DFT results

According to r²SCAN+rVV10 with HSE06 band edges, a hexagonal PrBr3(11-20)/half-Heusler YNiSb(100) junction (remark: 4f levels left out) has a valence offset (film less substrate) of -3.43 eV and a conduction offset (film less substrate) of 0.48 eV. At the DFT-r2SCAN level, TiIrAu (space group #63) shows a plasma frequency of 3.62 eV, a rms Fermi velocity of 4.64 ×10⁵ m/s, a resistivity times mean free path of 18.0 ×10⁻¹⁶ Ω m², a lowest plasma frequency of 2.34 eV, a highest plasma frequency of 4.20 eV and a resistivity times mean free path along best axis of 13.3 ×10⁻¹⁶ Ω m². At the HISS level, Rb3LuCl6 (space group R-3) shows an elastic constant C13 of 9.05 GPa, an elastic constant C33 of 18.40 GPa, an elastic constant C44 of 5.56 GPa, a Poisson's ratio (Hill average) of 0.329, a longitudinal speed of sound in a polycrystal of 2.692 km/s and a transverse speed of sound in a polycrystal of 1.358 km/s. According to DFT-r2SCAN, SrZrGeO5 (space group #15) has a bulk modulus of 107 GPa. According to DFT-r2SCAN, AgAu4Zn15 (space group P4/mmm) has an energy of formation of -0.10 eV/atom. At the r²SCAN+rVV10 with HSE06 band edges level, Pmmn CuTe(001) on F-43m ZnTe(110) (remark: this method failed a lab check: a barrier's change between two metals on one substrate) shows an electron barrier of 1.46 eV and a hole barrier of 0.571 eV. At the r²SCAN+rVV10 level, Cs2RuBr2F4 (space group Fmmm) shows a Curie Weiss temperature of -13 K. At the r²SCAN+rVV10 shifted to the HSE06 gap level, C8H5BrO4 (space group #2) shows a refractive index at long wavelengths of 1.83, an electronic permittivity of 3.34, a refractive index at 589 nm of 1.89, a birefringence at long wavelengths of 0.461, a birefringence at 589 nm of 0.516 and a Abbe number of 19. At the DFT-r2SCAN level, SrAg2Au10 (space group Fmmm) shows a states at Fermi level with spin-orbit coupling of 0.23 per eV per atom. At the DFT-r2SCAN level, a (11-20) slab of BaIrF6 (space group #148) (terminated by F over F, F and BaIr, from the bulk band edges) shows a surface electron affinity of 6.41 eV. At the DFT-r2SCAN level, Ta3Cu2N (space group P4132) shows an elastic constant (C11) of 375 GPa, an elastic constant (C12) of 168 GPa and an elastic constant (C44) of 129 GPa. At the r²SCAN+D3(BJ) level, tungstenite (WS2) (space group #194) shows a lowest optical phonon at the zone centre (negative if imaginary) of 26.02 cm⁻¹, a mean lattice thermal conductivity at 300 K of 137.0 W/(m K), a lattice thermal conductivity across the c axis at 300 K of 203.8 W/(m K), a lattice thermal conductivity along the c axis at 300 K of 3.475 W/(m K) and a mean lattice thermal conductivity at 300 K with a single isotope of each element of 193.3 W/(m K). Experiment gives it a thermal conductivity of 53 W/(m K) (bilayer), a thermal conductivity of 124 W/(m K) (in the basal plane, 295 K) and a thermal conductivity of 1.7 W/(m K) (along c, 295 K). At the DFT-r2SCAN level, a (001) slab of TaW6Pt (space group #129) (slab: large) shows an adsorption energy of H2O by r2SCAN of -0.58 eV, an adsorption energy of NH3 by r2SCAN of -1.12 eV and an adsorption energy of H2O less that of NH3 by r2SCAN of 0.54 eV. At the r²SCAN with HSE06's shift level, a-Se70Ge21P9 (remark: a learned potential made the glass; this method failed a lab check: Tauc gap, between like materials) shows a calculated Tauc gap of 1.665 eV. According to DFT-r2SCAN, Na3NpS4 (space group #13) has an electron mass (along c) of 3.1 m_e and an electron mass (along b) of 20 m_e. At the DFT-r2SCAN level, a (100) slab of VW2Mo5 (space group #139) (terminated by a half layer of Mo over VW2Mo) shows an outer atoms move out from slab middle (Mo) of -0.27 Å. At the rev-vdW-DF2 level, SrMnSn (space group #129) shows a largest spin moment on one atom of 3.701 μB. At the DFT-r2SCAN level, Sr3Mg4In4 (space group #71) shows an energy of formation of -0.39 eV/atom. At the DFT-r2SCAN level, RhPdGa2 (space group #12) (remark: metallic, and in good metals electrons carry most of the heat) shows a bulk over shear modulus of 3.61, a longitudinal sound speed of 4.85 km/s, a transverse sound speed of 2.18 km/s, a mean sound speed of 2.46 km/s, a Debye temperature of 303 K and a minimum lattice thermal conductivity of 0.88 W/(m K). At the DFT-r2SCAN level, Cd2MgBeS2Se2 (space group #6) shows a mean distance from Be to its 4 nearest neighbours of 2.275 Å and a mean distance from Mg to its 4 nearest neighbours of 2.512 Å. At the DFT-r2SCAN level, MoCo7 (space group #187) (remark: doubtful) shows a volume of 11.1 Å³/atom. According to DFT-HSE06, a (10-10) slab of MgLa3Zn4 (space group #166) (4.4 Å film) has a calculated band gap of 0.00 eV. At the r²SCAN+rVV10 level, SiCH2Cl3 (space group #14) shows a bulk modulus of 9 GPa. At the mBEEF level, C12H16CdN2O8 (space group #12) (at 3 GPa) shows a calculated band gap of 3.47 eV. At the DFT-r2SCAN level, CaZnSi (space group #194) shows a volume of 21.3 Å³/atom. According to r²SCAN+rVV10, orthorhombic CuGeO3 (space group #51) has an energy above hull of 61 meV/atom, a cohesive energy of 4.75 eV/atom and a density of 5.23 g/cm³. As measured, it has a density of 5.11 g/cm³. At the DFT-r2SCAN level, MgHf3N4 (space group #221) shows a density of states within about 0.2 eV of the Fermi level of 0.143 states/eV per atom. According to DFT-HSE06, Mg5GeBr12 (space group C2/m) has a calculated band gap of 4.21 eV. According to PET-OMAD-S (machine-learned potential), ordered CuAl0.5Ga0.5SeTe (space group #5) has a shear modulus (Hill average) of 24.98 GPa, a Young's modulus (Hill average) of 65.83 GPa, a highest zone-centre vibration of the computed cell of 323.0 cm⁻¹, an energy of mixing from CuAlSeTe and CuGaSeTe in the I212121 structure of 0.724 meV/atom, a Poisson's ratio (Hill average) of 0.318 and a longitudinal speed of sound in a polycrystal of 4.126 km/s. At the PET-OMat-S (machine-learned potential) level, Zn2PS4 (space group #121) shows a lowest optical phonon at the zone centre (negative if imaginary) of -50.76 cm⁻¹. According to r²SCAN+U, KNiOs2O8 (space group C2/m) has a states at the Fermi level of 0.15 per eV per atom. At the r²SCAN+rVV10 level, Tl5AuCl4 (space group I4/m) shows a calculated band gap of 0.83 eV.